{"formula": "Rb2KCrOF5", "sg": "Fmm2", "xc": "HSE06", "maximum magnitude of the atomic-sphere moment μ(Cr) [μB]": 1.66, "maximum magnitude of the atomic-sphere moment μ(O) [μB]": 0.17}
{"formula": "CsLaCuCl6", "sg": "C2", "xc": "HSE06", "maximum magnitude of the atomic-sphere moment μ(Cu) [μB]": 0.66}
{"formula": "TlMnVCl6", "sg": "C2", "xc": "HSE06", "maximum magnitude of the atomic-sphere moment μ(Mn) [μB]": 4.49, "maximum magnitude of the atomic-sphere moment μ(V) [μB]": 1.76}
{"formula": "Sr3TiTaO7", "sg": "Imm2", "xc": "HSE06", "maximum magnitude of the atomic-sphere moment μ(Ti) [μB]": 0.43}
{"formula": "BaSr2MnCl8", "sg": "P2/m", "xc": "HSE06", "maximum magnitude of the atomic-sphere moment μ(Mn) [μB]": 4.53}
{"formula": "ZnV4(PO4)6", "sg": "P-1", "xc": "HSE06", "maximum magnitude of the atomic-sphere moment μ(V) [μB]": 0.80}
{"formula": "C24H24Cl6Cu2N4O8", "sg": "P-1", "xc": "HSE06", "maximum magnitude of the atomic-sphere moment μ(Cu) [μB]": 0.76}
{"formula": "FeI3Br4", "sg": "Imm2", "xc": "HSE06", "maximum magnitude of the atomic-sphere moment μ(Fe) [μB]": 3.88, "maximum magnitude of the atomic-sphere moment μ(Br) [μB]": 0.16}
{"formula": "Cu3RhF8", "sg": "C222", "xc": "HSE06", "maximum magnitude of the atomic-sphere moment μ(Cu) [μB]": 0.82}
{"formula": "TiTaO4", "sg": "Pc", "xc": "HSE06", "maximum magnitude of the atomic-sphere moment μ(Ti) [μB]": 0.70}
{"formula": "LiIn2CrCl6", "sg": "Fm-3m", "xc": "HSE06", "maximum magnitude of the atomic-sphere moment μ(Cr) [μB]": 2.75}
{"formula": "NaPbMoF6", "sg": "P-31c", "xc": "HSE06", "maximum magnitude of the atomic-sphere moment μ(Mo) [μB]": 1.76}
{"formula": "CuMnAm2O6", "sg": "P2_1/c", "xc": "HSE06", "maximum magnitude of the atomic-sphere moment μ(Am) [μB]": 5.38, "maximum magnitude of the atomic-sphere moment μ(Mn) [μB]": 2.70, "maximum magnitude of the atomic-sphere moment μ(Cu) [μB]": 0.76}
{"formula": "Ba2N2At", "sg": "C2/c", "xc": "HSE06", "maximum magnitude of the atomic-sphere moment μ(N) [μB]": 0.12}
{"formula": "Sr2CuPdO4", "sg": "P4/mmm", "xc": "HSE06", "maximum magnitude of the atomic-sphere moment μ(Cu) [μB]": 0.68}
{"formula": "CaLaMnCrO6", "sg": "Pc", "xc": "HSE06", "maximum magnitude of the atomic-sphere moment μ(Mn) [μB]": 2.55, "maximum magnitude of the atomic-sphere moment μ(Cr) [μB]": 2.40}
{"formula": "RbAg2IrBr8", "sg": "P-1", "xc": "HSE06", "maximum magnitude of the atomic-sphere moment μ(Ir) [μB]": 0.51, "maximum magnitude of the atomic-sphere moment μ(Br) [μB]": 0.21, "maximum magnitude of the atomic-sphere moment μ(Ag) [μB]": 0.10}
{"formula": "KCeCuCl6", "sg": "C2/c", "xc": "HSE06", "maximum magnitude of the atomic-sphere moment μ(Ce) [μB]": 0.97, "maximum magnitude of the atomic-sphere moment μ(Cu) [μB]": 0.69}
{"formula": "FeF3", "sg": "C2/m", "observed": "FeF3 (pyrochlore, Fd-3m): ordered moment 3.32 μB (for Fe, neutron diffraction)", "xc": "HSE06", "maximum magnitude of the atomic-sphere moment μ(Fe) [μB]": 4.12}
{"formula": "NiGeO3", "sg": "R-3", "xc": "HSE06", "maximum magnitude of the atomic-sphere moment μ(Ni) [μB]": 1.71}
{"formula": "SrMoSiO5", "sg": "C2/c", "xc": "HSE06", "maximum magnitude of the atomic-sphere moment μ(Mo) [μB]": 1.03}
{"formula": "CsU(AsO4)2", "sg": "P-3m1", "xc": "HSE06", "maximum magnitude of the atomic-sphere moment μ(U) [μB]": 0.88}
{"formula": "MnSbO4", "sg": "Pnc2", "xc": "HSE06", "maximum magnitude of the atomic-sphere moment μ(Mn) [μB]": 3.45}
{"formula": "K2IrBr6", "sg": "C2/m", "xc": "HSE06", "maximum magnitude of the atomic-sphere moment μ(Ir) [μB]": 0.62}
{"formula": "CaFe3O5", "sg": "Cmcm", "observed": "ordered moment 4.124 μB (for Fe, 5 K, neutron powder diffraction)", "xc": "HSE06", "maximum magnitude of the atomic-sphere moment μ(Fe) [μB]": 3.92}
{"formula": "Ce5C2Cl9", "sg": "P-1", "xc": "HSE06", "maximum magnitude of the atomic-sphere moment μ(Ce) [μB]": 0.96}
{"formula": "SrMoAsO6", "sg": "P312", "xc": "HSE06", "maximum magnitude of the atomic-sphere moment μ(Mo) [μB]": 0.52}
{"formula": "Fr3Pt2O4", "sg": "Cmcm", "xc": "HSE06", "maximum magnitude of the atomic-sphere moment μ(Pt) [μB]": 0.29, "maximum magnitude of the atomic-sphere moment μ(O) [μB]": 0.18}
{"formula": "cubic Cu3B7O13Cl", "xc": "HSE06", "maximum magnitude of the atomic-sphere moment μ(Cu) [μB]": 0.80}
{"formula": "Li2CrV(PO4)2(OH)2", "sg": "P-1", "xc": "HSE06", "maximum magnitude of the atomic-sphere moment μ(Cr) [μB]": 2.49, "maximum magnitude of the atomic-sphere moment μ(V) [μB]": 1.55}
{"formula": "DyMn2O5", "sg": "Pbam", "observed": "ordered moment 2.97 μB (orthorhombic Pbam (weakly distorted to Pm), LT commensurate magnetic phase, for Mn, 2 K, single crystal neutron diffraction)", "xc": "HSE06", "remark": "4f moments left out", "maximum magnitude of the atomic-sphere moment μ(Mn) [μB]": 3.27}
{"formula": "CoCO3", "sg": "Cmcm", "xc": "HSE06", "maximum magnitude of the atomic-sphere moment μ(Co) [μB]": 2.65}